At the r2SCAN level, LiLu$_2$IrO$_6$ (P2$_1$/c) shows a main component V$_{zz}$ of the EFG tensor at Li of 0.096 ×10²¹ V/m², an unsigned quadrupole coupling constant (QCC) of Li of 0.093 MHz, a position of the highest-frequency peak in the lithium NQR spectrum of 0.047 MHz, a main component V$_{zz}$ of the EFG tensor at Lu of -21.3 ×10²¹ V/m² and a lutetium electric field gradient (EFG) asymmetry parameter of 0.84. According to WC, Rb$_2$AuBi (Cmcm) has a theoretical minimum direct band gap of 0.953 eV. At the r2SCAN level, Ni$_2$AlP (P2$_1$/c) shows a DOS at E$_F$ of 0.28 per eV per atom. According to r2SCAN, Ba4CaZr5O15 (P4/mmm) has an electron effective mass for density of states calculations of 1.4 m_e, a CB effective density of states at room temperature of 4e+19 cm⁻³, a gap to the next-higher conduction band of 0.00 eV, a m$_h$* of 2.6 m_e, a hole density-of-states effective mass of 4.0 m_e and a hole effective density of states (Nv) at room temperature of 2e+20 cm⁻³. At the r2SCAN level, LiCe(BH$_4$)$_3$Cl (I$\bar{4}$3m) shows a band center ε_1s − E$_{VBM}$ of occupied H states of -4.74 eV, a Cl 3p electron count per atom (filled states) of 5.5 and a band center ε_3p − E$_{VBM}$ of occupied Cl states of -4.10 eV. According to r2SCAN, MgRhPdSb (F$\bar{4}$3m) has a ⟨q$_{Bader}$⟩(Mg) of 1.62 e, a ⟨q$_{Bader}$⟩(Rh) of -1.01 e, a ⟨q$_{Bader}$⟩(Pd) of -0.77 e and a ⟨q$_{Bader}$⟩(Sb) of 0.15 e. At the r2SCAN level, an InBF$_4$(001) slab (Pnma) (terminated by F over F and In) shows an outward shift δz of outer F atoms with respect to mid-slab of -0.05 Å. According to r2SCAN, BaGaSn$_2$ (P2$_1$/m) has a theoretical E$_{gap}$ of 0.00 eV. At the PBEsol level, chalcopyrite CuInS2 (I-42d) (at 1.5 GPa) shows a volume per atom of 20.4 Å^3/atom. Experiment gives CuInS2 (I-42d) at ambient pressure a volume of 21.04 Å³/atom (diffraction). According to r2SCAN+U, CaNi$_2$O$_4$ (Pbcm) has an unsigned quadrupole coupling constant (QCC) of Ni of 12.9 MHz and a position of the highest-frequency peak in the nickel NQR spectrum of 7.37 MHz. At the r2SCAN+rVV10 level, non-crystalline B$_2$O$_3$-Al$_2$O$_3$-SiO$_2$ (33.3 mol% SiO$_2$ and 24.2 mol% Al$_2$O$_3$, balance B$_2$O$_3$) (remark: a learned potential made the glass) shows a harmonic vibrational heat capacity per unit mass at 500 K of 1.10 kJ/(kg K) and a harmonic vibrational heat capacity per unit mass at 600 K of 1.18 kJ/(kg K). At the HSEsol level, BaZnGe (P63/mmc) shows a theoretical E$_{gap}$ of 0.00 eV.